LiFe2P2 (I4/mmm) by DFT (PBE) -> theoretical band gap 0.00 eV
Zn4Ge3Mo3O16 (Pmc21) by r2SCANh -> magnetic moment per atom 0.00 μB/atom
HfGeTe4 (Cmc21) by r2SCAN+D4 -> magnetic moment per atom 0.00 μB/atom
tetragonal Sr<sub>2</sub>MgTeO<sub>6</sub> by a calculation of effective masses (r2SCAN on HSE06's structure, without spin-orbit coupling) -> effective hole mass m<sub>h</sub>* along the direction of smallest mass 1.17 m_0, largest principal effective mass of holes 2.84 m_0, vertical energy spacing from the valence band edge to the next band below 0.00 eV, minimum interband spacing to the next-higher band over near-edge electron states 2.48 eV, smallest separation ΔE<sub>min</sub> to the next band for near-edge hole states 0.00 eV
KCoO<sub>2</sub> (I-42d, no. 122), gap: own, wavelength: 589, thickness: 500 by r2SCAN+U with independent particles and r2SCAN+U's gap, at long wavelengths -> independent-particle refractive index in the long-wavelength limit 2.21, long-wavelength birefringence in the independent-particle approximation 0.092
K4(CO3)(O2) (P-1) by DFT (r2SCAN) -> theoretical minimum direct band gap 2.92 eV
K<sub>2</sub>NiFeO<sub>4</sub> (I-4, no. 82) by r2SCAN+rVV10 -> calculated density 3.58 g/cm^3, energy above the convex hull of competing phases 37 meV atom⁻¹, atomisation energy per atom 4.45 eV atom⁻¹
La<sub>2</sub>NiI<sub>2</sub> (P-6m2, no. 187) by DFT (r2SCAN) -> formation energy per atom -0.96 eV atom⁻¹
BaBeP<sub>2</sub>O<sub>7</sub> (C2, no. 5) by DFT (r2SCAN) -> calculated density 3.81 g/cm^3, energy above the convex hull of competing phases 25 meV atom⁻¹, atomisation energy per atom 5.78 eV atom⁻¹
wolframite indium orthotantalate (P2/c, no. 13) by G0W0 from r2SCAN -> minimum over k of E<sub>c</sub>(k) − E<sub>v</sub>(k) in r2SCAN-based G0W0 5.91 eV, energy difference between the lowest direct and fundamental quasiparticle gaps (G₀W₀, r²SCAN starting point) 0.21 eV
MgMnFe<sub>2</sub>As<sub>2</sub> (P4mm, no. 99), double counting: fixed, kelvin: 600 by PBEsol+DMFT at 600 K with a fixed double counting, paramagnetic -> band gap of the paramagnetic state from DMFT 0.0 eV, maximum single-axis long-lived local moment of the paramagnetic phase from DMFT 3.6 Bohr magnetons, largest instantaneous local magnetic moment along one axis from DMFT 3.76 Bohr magnetons
Li<sub>2</sub>BeGeO<sub>4</sub> (Pc, no. 7) by DFT (PBE) -> formation energy per atom -2.18 eV atom⁻¹
Zn<sub>2</sub>Si<sub>2</sub>O<sub>3</sub>(BO<sub>3</sub>)<sub>2</sub> (P2<sub>1</sub>, no. 4) by r2SCAN+rVV10 -> formation energy per atom -2.48 eV atom⁻¹
CmTa<sub>4</sub>C<sub>5</sub> (C2/m, no. 12) by DFT (r2SCAN) -> K<sub>0</sub> 260 GPa
CuBeGaTe<sub>3</sub> (C222<sub>1</sub>, no. 20) by the Wannier-Mott model (on r2SCAN's masses and permittivity) -> Wannier-Mott exciton radius 26.0 Å, excitonic binding energy E<sub>B</sub> from the Mott–Wannier model 0.029 eV
Mg3ZnS4 (P-43m) by r2SCANh -> cell volume per atom 21.8 Å3/atom
CoRh<sub>2</sub>Se<sub>4</sub> (Cm, no. 8) by r2SCAN+rVV10 -> magnetic moment per atom 0.00 μB/atom
CoIBr (Cc, no. 9) by a study of an altermagnet's splitting in HSE06 (with r2SCAN+U's k-mesh correction) (remark: from a coarse k-mesh) -> HSE06 mean altermagnetic band splitting 0.066 eV
ordered Ge<sub>0.75</sub>Si<sub>0.25</sub> (P-4m2, no. 115) by DFT (r2SCAN) -> cell volume per atom 22.0 Å3/atom
BaTh2TeSe4 (Pmc21, No. 26) by r2SCAN+rVV10 -> cell volume per atom 30.3 Å3/atom
HfPtSi (F-43m, no. 216), (001) plane strained biaxially by +1.2% by GLLB-SC (remark: doubtful) -> electron band mass 0.95 m_0
rutile tin(IV) oxide (P4<sub>2</sub>/mnm, no. 136), external pressure of 8 GPa by DFT (PBEsol) -> lattice parameter a 4.698 Å, c-axis lattice parameter 3.195 Å, calculated density 7.100 g/cm^3, average nearest-neighbor distance 2.031 Å, minimum distance from O to its nearest neighbors 2.031 Å, longest O–X distance (X = first-shell neighbor) 2.054 Å [experimental value: SnO2 (cassiterite, P42/mnm) at ambient pressure: a = 4.718, c = 3.161 Å; SnO2 (tetragonal, P42/mnm) at ambient pressure: density = 6.9 g/cm³]
YAg (Pm-3m) by PET-OMAD-S (machine-learned potential) -> cell volume per atom 23.0 Å3/atom [experimental value: volume = 23.70 Å³/atom (diffraction)]
SrGeOsO<sub>6</sub> (P312, no. 149) by DFT (r2SCAN) -> maximum local magnetic moment 0.80 Bohr magnetons, spontaneous magnetization 0.00 T, energetic preference for ferromagnetism over the lowest-lying alternative ordering -20 meV per magnetic atom